Simulation summary

[SevenNet-0 (machine-learned potential)] cubic NaAu3TiTe4 (space group P-43m, no. 215): lowest optical phonon at the zone centre (negative if imaginary) = -34.20 cm⁻¹
[HSE06, on the structure from r2SCAN+U, of the electrons alone, at long wavelengths] triclinic CrVMoO7 (space group P-1, no. 2): birefringence = 0.132, refractive index = 2.004
[r2SCAN] orthorhombic Ca2Zn5Ge3 (space group Ibam, no. 72): states at the Fermi level = 0.16 per eV per atom
[r2SCAN with HSE06 band edges] orthorhombic Sm(SeO3)Cl (space group Pnma, no. 62), O_i, chemical potential limit: equilibrium with host decomposition phases (remark: further charges may be stable): formation energy with Fermi level at valence band top (charge +1) = 1.64 eV, formation energy with Fermi level at valence band top (charge 0) = 2.38 eV, formation energy with Fermi level at valence band top (charge -1) = 5.36 eV, formation energy with Fermi level at valence band top (charge -2) = 8.36 eV
[r2SCAN] orthorhombic Rh3Zn2Ge (space group Cmmm, no. 65): permittivity at 633 nm (ε1) = 3.8, permittivity at 633 nm (ε2) = 18
[r2SCAN+rVV10] triclinic (C6H10N2)(ClO4)2 (space group P-1, no. 2): volume = 9.5 Å³ per atom [experiment: volume 9.88 Å³/atom (273 K, diffraction)]
[r2SCAN+rVV10] orthorhombic ScGeTe4 (space group Cmc21, no. 36): exfoliation energy = 24.2 meV/Å², exfoliation energy = 89 meV/atom, layer states at Fermi level = 0.29 per eV per atom, layer work function = 5.09 eV, layer thickness between outermost nuclei = 7.55 Å
[r2SCAN] orthorhombic HfPtZn2 (010) (space group Cmcm, no. 63) (remark: on (010), C next to Zn, H to Pt and Zn): barrier to splitting adsorbed CH4 in r2SCAN = 1.76 eV, barrier to splitting gaseous CH4 in r2SCAN = 1.696 eV, transition-state energy for splitting CH4 in r2SCAN = 1.70 eV
[r2SCAN with HSE06 band edges] cubic Y2O3 (space group Ia-3), interstitial Pd (remark: further charges may be stable): transition level above valence band (+4/+3) = 0.80 eV, transition level below conduction band (+4/+3) = 4.85 eV, transition level above valence band (+3/+2) = 1.29 eV, transition level below conduction band (+3/+2) = 4.36 eV, transition level above valence band (+2/+1) = 2.04 eV, transition level below conduction band (+2/+1) = 3.61 eV
[r2SCAN+rVV10] K2PbUTe4 (space group P2/m): net moment = 0.00 μB per atom
[r2SCAN0] orthorhombic ordered Sn0.75Ge0.25O2 (space group Immm, no. 71): energy of mixing from GeO2 and SnO2 in the P42/mnm structure = 38.00 meV/atom
[r2SCAN] tetragonal YPd2Au (space group P4/mmm, no. 123): mean Bader basin volume (Y) = 13.2 Å³, mean Bader basin volume (Pd) = 18.5 Å³, mean Bader basin volume (Au) = 21.1 Å³
[PBEsol] cubic CdCoNiPb (space group F-43m, no. 216), using the CdRhNiPb cell parameters: lowest optical phonon at the zone centre (negative if imaginary) = 98.47 cm⁻¹
[r2SCAN] tetragonal TiV2N (space group P4/nmm, no. 129): shear modulus = 94 GPa, Young's modulus = 245 GPa
[r2SCAN] monoclinic MgSbF5 (space group P21/c, no. 14): isochoric specific heat at 298 K = 0.618 J/(g K)
[r2SCAN] LaCuMgFeO6 (space group Pc), (010) surface, ending in 2 O over MgO: surface energy = 1.08 J/m²
[r2SCAN] monoclinic Ca2Ag2Sn (space group C2/c, no. 15): colour CIELAB (L*) = 82, colour CIELAB (a*) = 0.00, colour CIELAB (b*) = 2, colour CIELAB (C*) = 2
[DD-r2SCANH] YO2 (space group C2/m), on the lattice of LuO2: calculated smallest direct gap = 7.215 eV
[r2SCAN] cubic InCr4S8 (space group F-43m, no. 216): states at the Fermi level = 0.76 per eV per atom
[PBEsol] rhombohedral La2Rh (space group R-3m, no. 166), -0.8% biaxial strain parallel to (0001) (remark: doubtful: it relaxed to a cell whose proportions differ from the given one's by over 8%): lowest optical phonon at the zone centre (negative if imaginary) = 72.39 cm⁻¹
[r2SCAN] rhombohedral nickelous oxide (space group R-3m, no. 166), -2.25% uniaxial deformation along [11-20]: highest zone-centre vibration of the computed cell = 524.4 cm⁻¹, largest spin moment on one atom = 1.588 μB, energy relative to the unstrained cell = 3.526 meV/atom, uniaxial stress, positive in tension = -5.558 GPa [experiment: unstrained NiO (rhombohedral, R-3m): ordered moment 2 μB (for Ni, neutron diffraction)]
[r2SCAN] Co2PdPt6 (space group C2/m): sizes of spin moments (with spin-orbit coupling, Co) = 2.26 μB, sizes of spin moments (with spin-orbit coupling, Pd) = 0.27 μB, sizes of spin moments (with spin-orbit coupling, Pt) = 0.29 μB, net spin moment (with spin-orbit coupling) = 6.22 μB per formula unit
[r2SCAN with HSE06 band edges] tetragonal CuZn2InSe4 (space group I-42m, no. 121), Al_Zn, Δμ at the growth limit of lowest defect ΔH_f: formation energy with Fermi level in mid gap = 0.09 eV
[SevenNet-l3i5 (machine-learned potential)] Cs2OsO2F4 (space group C2/m): shear modulus (Hill average) = 7.59 GPa, Young's modulus (Hill average) = 19.74 GPa, highest zone-centre vibration of the computed cell = 894.5 cm⁻¹, Poisson's ratio (Hill average) = 0.301, longitudinal speed of sound in a polycrystal = 2.265 km/s, transverse speed of sound in a polycrystal = 1.209 km/s